Ca2MgSbO6 (P21/c, #14)
functional: r²SCAN
net magnetic moment: 0.10 μB per atom

ThMn4C4 (I4/m, #87)
functional: r²SCAN
net magnetic moment: 1.10 μB per atom

AcFeSbO6 (P-31c, #163)
functional: r²SCAN+U
net magnetic moment: 0.44 μB per atom

Ti8Se3 (C2/m, #12)
functional: r²SCAN
net magnetic moment: 0.00 μB per atom

Fe2NiGa (F-43m), (110) surface, 4.0 Å film
functional: r²SCAN
net magnetic moment: 1.52 μB per atom

PaNpO4 (R-3m)
functional: r²SCAN
net magnetic moment: 0.00 μB per atom

chi-WCo3, uniaxial strain ε = -2% along [0001]
functional: GGA-PBEsol
net magnetic moment: 0.14 μB per atom

SrIrF6 (R-3, #148)
functional: r²SCAN
net magnetic moment: 0.12 μB per atom

V2Pd5Pt (Pbam, #55)
functional: r²SCAN
net magnetic moment: 0.00 μB per atom

Mg5Zn11O(OH)15F15 (P1, #1)
functional: r²SCAN
net magnetic moment: 0.00 μB per atom

C6H12K2MnN8O16 (P-1)
functional: r²SCAN+U+rVV10
net magnetic moment: 0.11 μB per atom

UPd2Al3 (P6/mmm, #191)
functional: r²SCAN
net magnetic moment: 0.00 μB per atom

C10H12Br4CuN2 (C2/c)
functional: r²SCAN+rVV10
net magnetic moment: 0.03 μB per atom

WMo2N6 (P3m1, #156)
functional: r²SCAN
net magnetic moment: 0.00 μB per atom

Cs2WBr4Cl2 (C2/m, #12)
functional: r²SCAN+U+rVV10
net magnetic moment: 0.00 μB per atom

LiRu3O8 (P21/c, #14)
functional: r²SCAN
net magnetic moment: 0.00 μB per atom

Ta17Zn5 (P2/m, #10)
functional: GGA-PBEsol
net magnetic moment: 0.00 μB per atom

Ti2VAu (P42/mmc, #131)
functional: r²SCAN
net magnetic moment: 0.00 μB per atom

CsZnRuF6 (Imma)
functional: r²SCAN
net magnetic moment: 0.00 μB per atom

orthorhombic LaRhO3
functional: HSE
net magnetic moment: 0.00 μB per atom

Na2MnSe3 (C2/m)
functional: r²SCAN
net magnetic moment: 0.00 μB per atom

Li3NiIr5Zn (Amm2, #38)
functional: r²SCAN
net magnetic moment: 0.00 μB per atom

CrSb2 (Pnnm, #58)
functional: HSE06+D3
remark: D3 may have made this false; in its own antiferromagnetic order
net magnetic moment: 0.00 μB per atom
measured: CrSb2 (I4/mcm): saturation moment per atom 0.4 μB (saturation moment)

InGaS2 (I4/mcm, #140)
functional: r²SCAN
net magnetic moment: 0.00 μB per atom

W3Pb (Cmcm, #63)
functional: r²SCAN
net magnetic moment: 0.00 μB per atom

C16H24Cu3N2O22 (P-1, #2)
functional: r²SCAN+rVV10
net magnetic moment: 0.01 μB per atom

MnNi5, (10-10) film, about 7 Å thick ({11-20} on the underlying hexagonal axes)
functional: GGA-PBEsol
net magnetic moment: 1.10 μB per atom

Cd2SiS4 (I-4, #82)
functional: r²SCAN+rVV10
net magnetic moment: 0.00 μB per atom

BiCrO4 (P21/c, #14)
functional: r²SCAN+U+rVV10
net magnetic moment: 0.17 μB per atom

TiVS2Se2 (P-3m1)
functional: r²SCAN+D3(BJ)
net magnetic moment: 0.17 μB per atom

NaInO2 (R-3m)
functional: r²SCAN+rVV10
net magnetic moment: 0.00 μB per atom

C20H40CuN6O8 (P-1)
functional: r²SCAN+rVV10
net magnetic moment: 0.01 μB per atom